First-principles data

half-Heusler ScPdSb
functional: PET-OMAD-S (machine-learned potential)
remark: without LO-TO splitting
ω_max(Γ): 215 cm-1

ZrWN [P3m1]
functional: PBEsol
remark: without LO-TO splitting
ω_max(Γ): 561 cm-1

Ru2GeTa [P4/mmm]
functional: MACE-MPA-0 (machine-learned potential)
remark: without LO-TO splitting
ω_max(Γ): 226 cm-1

TiRhAl2 [P4/mmm]
functional: MACE-MPA-0 (machine-learned potential)
remark: without LO-TO splitting
ω_max(Γ): 336 cm-1

ordered ZnS0.5Se0.5 [P3m1], -0.8% (0001) biaxial strain
functional: PBEsol
remark: without LO-TO splitting
ω_max(Γ): 307 cm-1

Y2ScInN4 [R-3m]
functional: PBEsol
remark: without LO-TO splitting
ω_max(Γ): 581 cm-1

GaAl2N3 [I4/mmm]
functional: PBEsol
remark: without LO-TO splitting
ω_max(Γ): 708 cm-1

half-Heusler LiMgP [F-43m]
functional: PBEsol
remark: without LO-TO splitting
ω_max(Γ): 352 cm-1

TiSiC2 [R3m]
functional: PBEsol
remark: without LO-TO splitting
ω_max(Γ): 755 cm-1

NbWMo2 [Cmmm]
functional: PBEsol
remark: without LO-TO splitting
ω_max(Γ): 253 cm-1

LiRhAl2 [Fm-3m]
functional: PBEsol
remark: without LO-TO splitting
ω_max(Γ): 455 cm-1

CdZnSeTe [P3m1]
functional: RPBE
remark: without LO-TO splitting
ω_max(Γ): 164 cm-1

palladium monosulfide (PdS) [P6_3/mmc]
functional: PBEsol
remark: without LO-TO splitting
ω_max(Γ): 222 cm-1
expt.: PdS (tetragonal PdS, P42/m): highest zone-centre phonon = 400.1 cm⁻¹ (ceramic, 10 K, Raman scattering)

ZnO [F-43m], at 3 GPa
functional: PBEsol
remark: without LO-TO splitting
ω_max(Γ): 401 cm-1
expt.: ZnO (P63mc): highest zone-centre phonon = 552 cm⁻¹ (the silent B1 mode, at 10 K, by inelastic neutron scattering, on a single crystal)

LiMgRhSn [F-43m]
functional: PBEsol
remark: without LO-TO splitting
ω_max(Γ): 372 cm-1

ordered W0.5Mo2.5Pt [P-4m2]
functional: PBEsol
remark: without LO-TO splitting
ω_max(Γ): 270 cm-1

B-divanadium pentoxide
functional: r2SCAN+rVV10
remark: without LO-TO splitting
ω_max(Γ): 967 cm-1
expt.: V2O5 (Pmmn): highest zone-centre phonon = 992 cm⁻¹ (Raman spectroscopy)

hafnium(IV) selenide (HfSe2) [P2_1/c]
functional: PET-OMAD-S (machine-learned potential)
remark: without LO-TO splitting
ω_max(Γ): 236 cm-1

W2RhAl5 [P4/mmm]
functional: r2SCAN
remark: without LO-TO splitting
ω_max(Γ): 380 cm-1

rock-salt PbSe [Fm-3m], -1.6% biaxial strain in the (001) plane
functional: LDA
remark: without LO-TO splitting
ω_max(Γ): 65 cm-1
expt.: unstrained PbSe (rock-salt, Fm-3m): zone-centre TO phonon = 5.5 meV

zinc-blende InP [F-43m], -1.5% uniaxial strain along [111]
functional: PBEsol
remark: without LO-TO splitting
ω_max(Γ): 301 cm-1
expt.: unstrained InP (zinc blende, F-43m): highest zone-centre phonon = 305 cm⁻¹ (single crystal, 300 K, Raman scattering)

Pt2CuIn [P4/mmm], with the lattice vectors of Pt2CuAl
functional: MACE-MPA-0 (machine-learned potential)
remark: without LO-TO splitting
ω_max(Γ): 247 cm-1

L21 HfPd2In
functional: PBEsol
remark: without LO-TO splitting
ω_max(Γ): 157 cm-1

Ga2AsN [P-4m2]
functional: PET-OMAD-S (machine-learned potential)
remark: without LO-TO splitting
ω_max(Γ): 470 cm-1